First-principles data

Crystal; Symmetry; System; Functional; Remark; net magnetic moment μ [μB per atom]; experiment
AgCrP2S6; P2/c; +2.4% uniaxial deformation along [001], cell otherwise fixed; HSE; not the ground state; 0.3; -
EuZn2P2; P-3m1; -; vdW-DF-cx; -; 1.4; saturation moment per atom = 1.4 μB (trigonal anti-La2O3 (CaAl2Si2) type, single crystal, in a saturating field, magnetisation versus field)